Calculated properties

ordered NaBa₁.₅Ca₂.₅B₃N₆ in P2/m, #10 by an estimate of Ce³⁺'s light (r2SCAN+U ΔSCF and a learned potential's force constants) → estimated Ce³⁺ Stokes shift 0.34 eV, estimated spectral width of each of the two luminescence bands of trivalent cerium at room temperature 240 meV
Y₂Si₃O₃N₄ in P2₁, #4 by an estimate of Ce³⁺'s light (PBEsol ΔSCF and a learned potential's force constants) → estimated Ce³⁺ Stokes shift 0.21 eV, estimated spectral width of each of the two luminescence bands of trivalent cerium at room temperature 195 meV